Experimental results

BaSnP2O8 (C2/m, Z = 2, 293 K, diffraction) was studied experimentally, and its conventional cell volume equals 339 Å³.
K4CdAs2 (R-3m, hexagonal axes, Z = 3, diffraction) was studied experimentally, and its conventional cell volume equals 807 Å³.
Pu3Ga (Pm-3m, 4 atoms per cell) was studied experimentally, and its conventional cell volume equals 92 Å³.
H16PbC6I4N2 (P21/c, 58 atoms per cell, 173 K, diffraction) was studied experimentally, and its conventional cell volume equals 886 Å³.
C2H2O4 (Pbca, 32 atoms per cell, single crystal, 298 K, single-crystal X-ray diffraction) was studied experimentally, and its conventional cell volume equals 315 Å³.
As measured, Mg (P63/mmc, 2 atoms per cell) is found to have a conventional cell volume of 46 Å³.
C12H4N4S3 (Pna21, 92 atoms per cell, 173 K, diffraction) was studied experimentally, and its conventional cell volume equals 1140 Å³.
Ni2NbGa (Cu2MnAl type, Fm-3m, 16 atoms per cell) was studied experimentally, and its conventional cell volume equals 212 Å³.
NbN (Fm-3m, 8 atoms per cell, experiment quoted from Brauer) was studied experimentally, and its conventional cell volume equals 85 Å³.
As measured, C8H9NO3 (P21, Z = 2, 193 K, diffraction) is found to have a conventional cell volume of 402 Å³.
As measured, ErNi2B2C (tetragonal, I4/mmm, Z = 2, single crystal, 11B-enriched, approximate) is found to have a conventional cell volume of 129 Å³.
As measured, HgTi3 (Cu3Au type, Pm-3m, 4 atoms per cell, high-temperature form) is found to have a conventional cell volume of 72 Å³.
As measured, AgAl11O17 (beta-alumina, P63/mmc, 58 atoms per cell, 298 K, neutron powder diffraction) is found to have a conventional cell volume of 610 Å³.
As measured, ZnH9C4NO6 (Pnma, Z = 4, 296 K, diffraction) is found to have a conventional cell volume of 800 Å³.
RbNbS2O9 (Pnma, 52 atoms per cell, diffraction) was studied experimentally, and its conventional cell volume equals 767 Å³.
As measured, Th2FeB10 (Pbam, Z = 2, diffraction) is found to have a conventional cell volume of 265 Å³.
As measured, LaInCu (P-62m, 9 atoms per cell, X-ray diffraction) is found to have a conventional cell volume of 211 Å³.
As measured, Ba3CoNb2O9 (P-3m1, Z = 1, 0.244 K, neutron powder diffraction) is found to have a conventional cell volume of 204 Å³.
SmTiGe (I4/mmm, Z = 4, diffraction) was studied experimentally, and its conventional cell volume equals 258 Å³.
PrRh2Ge2 (CeAl2Ga2 type, I4/mmm, Z = 2) was studied experimentally, and its conventional cell volume equals 180 Å³.
As measured, C4H11NBr2 (Pnma, Z = 4, 115 K, diffraction) is found to have a conventional cell volume of 778 Å³.
CeIn3 (Pm-3m, Z = 1) was studied experimentally, and its conventional cell volume equals 103 Å³.
Y2Mo3O12 (Pba2, Z = 4, 293 K, diffraction) was studied experimentally, and its conventional cell volume equals 1120 Å³.
Sr2RuO4 (I4/mmm, 14 atoms per cell, diffraction) was studied experimentally, and its conventional cell volume equals 191 Å³.